The measured ionization energy of boron (B) is 8.30 eV. The measured ionization energy of carbon (C) is 11.26 eV. The ionization energy of nitrogen (N) is 14.53 eV. The ionization energy of oxygen (O) is 13.62 eV.